First-principles data

La2ZnTe (Cmcm) was studied in r2SCAN+rVV10, where its Drude plasma frequency equals 1.98 eV, its Fermi-surface rms average of v_F equals 2.76 ×10⁵ m/s, its product of resistivity and mean free path equals 38.0 ×10⁻¹⁶ Ω m², its minimum plasma energy ħω_p equals 0.56 eV, its ħω_p (max) equals 2.71 eV and its ρ_0λ along the best axis equals 21.2 ×10⁻¹⁶ Ω m².

Within DFT (r2SCAN), hafnium mononitride (HfN) (P63/mmc) is found to have a Drude plasma frequency of 5.46 eV, a Fermi-surface rms average of v_F of 7.67 ×10⁵ m/s, a product of resistivity and mean free path of 12.9 ×10⁻¹⁶ Ω m², a minimum plasma energy ħω_p of 3.72 eV, a ħω_p (max) of 7.87 eV and a ρ_0λ along the best axis of 6.11 ×10⁻¹⁶ Ω m². Measurements on HfN (Fm-3m) find a plasma energy of 8.09 eV (film, 295 K, Drude-Lorentz fit to published optical spectra).

Within DFT (r2SCAN), Mg3Pt4B3 (I-43d) is found to have a Drude plasma frequency of 3.33 eV, a Fermi-surface rms average of v_F of 6.59 ×10⁵ m/s and a product of resistivity and mean free path of 30.6 ×10⁻¹⁶ Ω m².

Within DFT (r2SCAN), HfZrAuN (Cmcm) is found to have a Drude plasma frequency of 3.26 eV, a Fermi-surface rms average of v_F of 5.17 ×10⁵ m/s, a product of resistivity and mean free path of 25.1 ×10⁻¹⁶ Ω m², a minimum plasma energy ħω_p of 2.49 eV, a ħω_p (max) of 3.93 eV and a ρ_0λ along the best axis of 17.9 ×10⁻¹⁶ Ω m².

Within DFT (r2SCAN), Ba2Au6InGe (C2/m) is found to have a Drude plasma frequency of 3.72 eV, a Fermi-surface rms average of v_F of 6.31 ×10⁵ m/s, a product of resistivity and mean free path of 23.6 ×10⁻¹⁶ Ω m², a minimum plasma energy ħω_p of 2.77 eV, a ħω_p (max) of 4.64 eV and a ρ_0λ along the best axis of 16.1 ×10⁻¹⁶ Ω m².

YScNiRh (F-43m) was studied in DFT (r2SCAN), where its Drude plasma frequency equals 5.74 eV, its Fermi-surface rms average of v_F equals 6.26 ×10⁵ m/s and its product of resistivity and mean free path equals 9.61 ×10⁻¹⁶ Ω m².

Ba3Pd4Cu4 (I-43m) was studied in DFT (r2SCAN), where its Drude plasma frequency equals 1.36 eV, its Fermi-surface rms average of v_F equals 3.48 ×10⁵ m/s and its product of resistivity and mean free path equals 104 ×10⁻¹⁶ Ω m².

Sn5Sb4Se (I4/mmm) was studied in r2SCAN+rVV10, where its Drude plasma frequency equals 6.73 eV, its Fermi-surface rms average of v_F equals 11.3 ×10⁵ m/s, its product of resistivity and mean free path equals 13.1 ×10⁻¹⁶ Ω m², its minimum plasma energy ħω_p equals 6.17 eV, its ħω_p (max) equals 6.99 eV and its ρ_0λ along the best axis equals 12.1 ×10⁻¹⁶ Ω m².

Ba2SnSbTe5 (Cmc21) was studied in r2SCAN+rVV10, where its Drude plasma frequency equals 1.78 eV, its Fermi-surface rms average of v_F equals 4.25 ×10⁵ m/s, its product of resistivity and mean free path equals 73.2 ×10⁻¹⁶ Ω m², its minimum plasma energy ħω_p equals 0.32 eV, its ħω_p (max) equals 2.89 eV and its ρ_0λ along the best axis equals 30.6 ×10⁻¹⁶ Ω m².

Within DFT (r2SCAN), TaNbFe2 (Fm-3m) is found to have a Drude plasma frequency of 5.20 eV, a Fermi-surface rms average of v_F of 4.67 ×10⁵ m/s, a product of resistivity and mean free path of 8.92 ×10⁻¹⁶ Ω m² and a transport spin polarization P_t of 58 %.

Zr3C2O (C2/m) was studied in DFT (r2SCAN), where its Drude plasma frequency equals 4.85 eV, its Fermi-surface rms average of v_F equals 6.55 ×10⁵ m/s, its product of resistivity and mean free path equals 14.3 ×10⁻¹⁶ Ω m², its minimum plasma energy ħω_p equals 4.52 eV, its ħω_p (max) equals 5.03 eV and its ρ_0λ along the best axis equals 13.4 ×10⁻¹⁶ Ω m².

Within DFT (r2SCAN), Sr2MnNi3As4 (P-4m2) is found to have a Drude plasma frequency of 3.19 eV, a Fermi-surface rms average of v_F of 4.65 ×10⁵ m/s, a product of resistivity and mean free path of 24.8 ×10⁻¹⁶ Ω m², a minimum plasma energy ħω_p of 2.16 eV, a ħω_p (max) of 3.59 eV and a ρ_0λ along the best axis of 19.7 ×10⁻¹⁶ Ω m².

Lu13Ni6In (R-3m) was studied in DFT (r2SCAN), where its Drude plasma frequency equals 1.46 eV, its Fermi-surface rms average of v_F equals 1.41 ×10⁵ m/s, its product of resistivity and mean free path equals 36.6 ×10⁻¹⁶ Ω m², its minimum plasma energy ħω_p equals 1.44 eV, its ħω_p (max) equals 1.51 eV and its ρ_0λ along the best axis equals 34.8 ×10⁻¹⁶ Ω m².

Within DFT (r2SCAN), ZrRhPt6 (P4/mmm) is found to have a Drude plasma frequency of 4.42 eV, a Fermi-surface rms average of v_F of 3.67 ×10⁵ m/s, a product of resistivity and mean free path of 10.8 ×10⁻¹⁶ Ω m², a minimum plasma energy ħω_p of 4.21 eV, a ħω_p (max) of 4.52 eV and a ρ_0λ along the best axis of 10.7 ×10⁻¹⁶ Ω m².

Within r2SCAN+rVV10, AuTeSe (P2/c) is found to have a Drude plasma frequency of 1.57 eV, a Fermi-surface rms average of v_F of 3.45 ×10⁵ m/s, a product of resistivity and mean free path of 78.7 ×10⁻¹⁶ Ω m², a minimum plasma energy ħω_p of 1.34 eV, a ħω_p (max) of 1.89 eV and a ρ_0λ along the best axis of 58.4 ×10⁻¹⁶ Ω m².

NaCePdSe3 (P21/m) was studied in r2SCAN+rVV10, where its Drude plasma frequency equals 1.53 eV, its Fermi-surface rms average of v_F equals 2.76 ×10⁵ m/s, its product of resistivity and mean free path equals 62.5 ×10⁻¹⁶ Ω m², its minimum plasma energy ħω_p equals 0.38 eV, its ħω_p (max) equals 2.59 eV and its ρ_0λ along the best axis equals 22.9 ×10⁻¹⁶ Ω m².